Computed values

DFT-r2SCAN run on GdNi (Cmcm) finished: volume = 20.4 Å3/atom; vs experimental value: volume 20.66 Å³/atom (diffraction)
r2SCAN+rVV10 run on CeHgI6 (P-31m) finished: ΔH_f = -0.89 eV/atom
r2SCAN shifted to the HSE06 gap run on Ce2K3N6Np (C2/m) finished: calculated onset–gap separation (E_onset − E_gap) = 0.37 eV, energy at which direct absorption first reaches 10 per micrometre = 3.03 eV, α_dir(589 nm) = 0.00 per μm, theoretical maximum power conversion efficiency of a 0.5 μm thick solar cell from direct absorption = 6.8 %
DFT-r2SCAN run on K4O12Pu3Y (I4/mmm) finished: effective density of states in the valence band at 300 K = 3.6e+20 cm⁻³, splitting between the top valence band and the next same-spin band = 0.25 eV, ΔE to VB top of opposite spin = 1.48 eV
DFT-r2SCAN run on Y4Pd3Cu (Pmm2) finished: unscreened intraband plasma energy = 4.11 eV, smallest principal value of unscreened ħω_p = 3.05 eV, lowest volume plasmon energy E_p = 11.72 eV, localized surface plasmon resonance quality factor −ε_1/ε_2 at 633 nm = 0.22, solar absorptance at zero transmittance = 41 %, luminous transmittance T_lum for a 10 nm thin film = 34 %
DFT-r2SCAN run on As2BaNbRu (I-4m2) finished: unscreened intraband plasma energy = 2.64 eV, smallest principal value of unscreened ħω_p = 1.01 eV, lowest volume plasmon energy E_p = 11.70 eV, solar absorptance at zero transmittance = 55 %, luminous transmittance T_lum for a 10 nm thin film = 35 %, width of the photon-energy range with hyperbolic dispersion = 0.00 eV
DFT-r2SCAN run on Sc6Mn2Sn (Immm) finished: modulus of elasticity in shear = 34.4 GPa, elastic modulus (E) = 87.2 GPa, Poisson's coefficient ν = 0.27, calculated density = 4.21 g/cm^3, inverse volume compressibility = 62.1 GPa, universal anisotropy index A^U = 0.25
r2SCAN+D3(BJ) run on C14H12Cl6Si2 (P-1), at 1 GPa (remark: doubtful: the cell isn't fully relaxed) finished: CBM effective mass = 2.14 m0
BEEF-vdW run on Cl4Cs2Zn (I4/mmm) finished: compression modulus = 14 GPa
DFT-r2SCAN run on CdIrO6Te (P-31c) finished: volume = 12.6 Å3/atom
DFT-r2SCAN run on Rb2Ge4O7 (P-3m1) finished: nearest-neighbour Ge–O distance = 1.73 angstrom, nearest-neighbour Rb–O distance = 2.98 angstrom
DFT-r2SCAN run on AlFeIrZr (F-43m) finished: electron Fröhlich coupling constant = 0.132, E_b (electron polaron) = 4.7 meV, hole Fröhlich coupling constant = 0.118, E_b (hole polaron) = 4.2 meV, polaronic hole mass = 0.39 m0, average LO phonon energy = 36 meV
DFT-r2SCAN run on Pd2Pt3Ag (P-3m1) finished: plasma frequency ω_p = 6.18 eV, RMS Fermi velocity = 4.19 ×10⁵ m/s, product of electrical resistivity ρ and carrier mean free path λ = 6.70 ×10⁻¹⁶ Ω m², minimum unscreened plasma frequency = 3.98 eV, ω_p,max = 7.03 eV, resistivity–mean free path product along the best axis = 5.33 ×10⁻¹⁶ Ω m²
r2SCAN+rVV10 run on CeTe3Tl3 (P2_1/m) finished: energy above hull (E_hull) = 48 meV per atom, cohesive energy per atom = 3.52 eV/atom, calculated density = 7.11 g/cm^3, formation energy per atom including spin-orbit coupling = -0.766 eV/atom
DFT-HSE06 run on CaEuK2Sb2 (P-4m2) finished: calculated smallest direct gap = 1.85 eV
r2SCAN with HSE06 band edges run on Ti2RhIrAs2 (Pm), Ti vacancy, site 1a at 0 0 0, in the growth that favours it most finished: defect formation energy with E_F halfway between the VBM and CBM = 1.63 eV